First-principles data

r2SCAN predicts that Re3B/diamond(100) has an interface energy of 4.33 J/m².
r2SCAN with spin–orbit coupling predicts that GaCd2AgO4 [I-42m] (remark: The undoped crystal's own electrons and holes change the coefficient by 10 μV/K or more up to 10²⁰ per cm³ at 300 K, up to 10²¹ at 600 K and up to 10²¹ at 900 K, and the second set's often at heavier doping and lower temperature too. Those values, of which some even have their sign reversed, hang on the overlap, and on giving electrons and holes the same relaxation time. r2SCAN can close a real gap. HSE06 gives these bands a gap of 1.07 eV) has a undoped carriers of each sign (300 K) of 1.1e+19 per cm³, a undoped carriers of each sign (600 K) of 3.4e+19 per cm³ and a undoped carriers of each sign (900 K) of 6.9e+19 per cm³.
r2SCAN+rVV10 predicts that BeZn2Cl6 [C2/c] has a volume of 24 Å³/atom.
r2SCAN predicts that Lu3Si5/AlN(000-1) has an interface energy of 1.36 J/m².
r2SCAN predicts that Zr2Hf3Sc [P-62m] has an electrons outside the atoms per formula unit of 0.02.
r2SCAN with spin–orbit coupling gives n-type carriers in double perovskite caesium sodium bismuth chloride a highest power factor over relaxation time (300 K) of 6.8 ×10¹⁰ W/(m K² s), a highest power factor over relaxation time (600 K) of 12 ×10¹⁰ W/(m K² s) and a highest power factor over relaxation time (900 K) of 11 ×10¹⁰ W/(m K² s).
r2SCAN predicts that Co2HfThH6 [R-3m] has a mean Bader charge (Th) of 2.20 e, a mean Bader charge (Hf) of 1.75 e, a mean Bader charge (Co) of -0.34 e and a mean Bader charge (H) of -0.55 e.
MS1 gives Zr2FeZn [P4/mmm] a magnetic moment of 0.1 μB/atom.
LAK gives In3Al2GaP3Sb3 [Pmm2] an electron effective mass of 0.13 m_e.
r2SCAN with HSE06 band edges gives Mg on Sn's site in MgSnN2 [Pna21] a unpaired electrons (charge -1) of 1 and a unpaired electrons (charge -2) of 0.00.
r2SCAN with HSE06's shift predicts that amorphous SbPTe (atomic ratio Sb:P:Te = 30:8:62) (remark: a learned potential made the glass) has a refractive index at 1550 nm of 4.743.
r2SCAN gives iron distannide [I4/mcm] an energy of the cheapest swap of two unlike atoms of 2.95 eV.
r2SCAN+rVV10 with HSE06 band edges gives Zr5Si3(10-10) [P63/mcm]/La2Hf2O7(110) [Fd-3m] (remark: this method failed a lab check: a barrier's change between two metals on one substrate) an electron barrier of 1.84 eV and a hole barrier of 4.06 eV.
r2SCAN gives Cr(SH)S [Pnma] an electron mass (along a) of 0.39 m_e, an electron mass (along b) of 0.64 m_e and an electron mass (along c) of 0.70 m_e.
HSE06+BSE predicts that Föppl-structure dilithium peroxide (under uniaxial strain of +1.5% in the [1-100] direction) has a binding energy of the lowest direct exciton of 2.574 eV.
HSE06 gives Re2AgKO8 [C2/m] a computed least direct gap of 4.16 eV, a computed band gap with spin-orbit coupling of 4.08 eV and a computed least direct gap with spin-orbit coupling of 4.10 eV.
r2SCAN+rVV10 shifted to the HSE06 gap predicts that K2InPuBr6 [P21/c] has a computed onset above band gap of 0.25 eV, an onset of direct absorption at 10 per μm of 4.86 eV, a direct absorption at 589 nm of 0.00 per μm and an efficiency of an ideal solar cell 0.5 μm thick by direct absorption of 5.2 %.
r2SCAN predicts that RhNb5 [Cmmm] has a formation energy of -0.2 eV/atom.
r2SCAN+DMFT at 600 K with a fixed double counting, paramagnetic gives Pt3Co [Pm-3m] (double counting: fixed, bands: r2scan, kelvin: 600) a paramagnet's gap by DMFT of 0.0 eV, a paramagnet's largest lasting local moment along one axis by DMFT of 1.57 μB and a largest instantaneous local moment along one axis by DMFT of 1.90 μB.
r2SCAN gives Mg(i) diffusion in monoclinic hafnium dioxide (charge state +2) (remark: this method missed its lab check) a migration barrier (within the (-1 0 2) plane) of 2.73 eV.
r2SCAN+rVV10 gives NpPaCs2Se4 [P2/m] a plasma frequency of 0.93 eV, a rms Fermi velocity of 1.84 ×10⁵ m/s, a resistivity times mean free path of 110 ×10⁻¹⁶ Ω m², a lowest plasma frequency of 0.18 eV, a highest plasma frequency of 1.31 eV and a resistivity times mean free path along best axis of 61.8 ×10⁻¹⁶ Ω m².
r2SCAN+rVV10 predicts that La5Te5S2 [C2/m] has a magnetic moment of 0.0 μB/atom.
r2SCAN gives SrRh4As3 [P4/mmm] a resistivity times mean free path along worst axis of 29.4 ×10⁻¹⁶ Ω m².
r2SCAN predicts that PbAuCe [P63/mmc] has a largest spin moment within a sphere of 1.13 μB.
r2SCAN predicts that Ga4NdNaS8 [Fddd] has an electron effective mass of 0.71 m_e.
r2SCAN gives CuNi2Y [R-3m] a resistivity times mean free path along worst axis of 19.8 ×10⁻¹⁶ Ω m².
PBEsol predicts that A15 Nb3Te has a formation energy of -0.2 eV/atom.
r2SCAN gives vanadia [Cc] a volume of 13 Å³/atom. Experiment gives V2O5 (Pmmn) a volume of 12.80 Å³/atom (292 K, diffraction).
HSE06 predicts that ULi2S4 [Imma] has a computed band gap of 1.6 eV.
r2SCAN+U shifted to the HSE06 gap predicts that YCeCl3 [C2/m] has a computed onset above band gap of 0.09 eV, an onset of direct absorption at 10 per μm of 1.27 eV, a direct absorption at 589 nm of 37 per μm and an efficiency of an ideal solar cell 0.5 μm thick by direct absorption of 30.5 %.
r2SCAN gives CrSc2H6 [Fm-3m] an energy above hull of 13 meV/atom, a cohesive energy of 3.36 eV/atom and a density of 3.51 g/cm³.
r2SCAN predicts that Hg5S2Se2Te [R3m] has a volume of 29 Å³/atom.